DFT results

r²SCAN predicts that In1 Rh1 Tb1 (P-62m) (remark: metallic, and in good metals electrons carry most of the heat) has a bulk-to-shear modulus ratio of 3.33, a longitudinal acoustic velocity of 3.90 km s⁻¹, a shear wave velocity of 1.81 km s⁻¹, a Debye sound velocity v_D of 2.04 km s⁻¹, a Debye characteristic temperature of 219 K and a κ_min of 0.55 W/m-K.
r²SCAN predicts that phenakite-type lithium selenate has a low-frequency dielectric constant of 4.9.
r2SCAN+SOC predicts that holes in Ag3 P6 Si3 Sn2 (I-43m) (remark: The undoped crystal's own electrons and holes change the coefficient by 10 μV/K or more up to 10¹⁸ per cm³ at 300 K, up to 10¹⁹ at 600 K and up to 10²⁰ at 900 K, and the second set's often at heavier doping and lower temperature too. Those values, of which some even have their sign reversed, hang on the gap, and on giving electrons and holes the same relaxation time. r2SCAN usually makes a gap too narrow. HSE06 gives these bands a gap of 0.49 eV) has a maximum power factor per unit relaxation time (PF/τ) at room temperature of 32 ×10¹⁰ W/(m K² s), a maximum power factor per unit relaxation time (PF/τ) at 600 K of 43 ×10¹⁰ W/(m K² s) and a maximum power factor per unit relaxation time (PF/τ) at 900 K of 42 ×10¹⁰ W/(m K² s).
mBJ predicts that Al2 Be8 Co1 Ir1 (P-4m2) has a directional harmonic mean hole mass ⟨1/m_h*⟩⁻¹ of 0.291 m0 and a median of the energy distribution of optical transitions of 2.771 eV.
PBEsol predicts that LiRhGa2 (Fm-3m) has a formation energy from the elements of -0.57 eV/atom.
r2SCAN+rVV10 predicts that orthorhombic silicon monophosphide has a computed energy band gap of 1.41 eV. Experiment gives it a band gap of 1.71 eV.
r²SCAN predicts that S3 Sc1 U1 (Cmcm) (T = 300 K) has a heat-carrier mean free path (median) of 22 nm, a v_median of heat-carrying phonons of 2.4 km s⁻¹ and a τ_median of heat-conducting phonons of 12 ps.
r²SCAN predicts that B2 Co9 Si4 (0 0 1) (I-42m) (CoB2 termination above 2 Si) has a work function of 4.92 eV.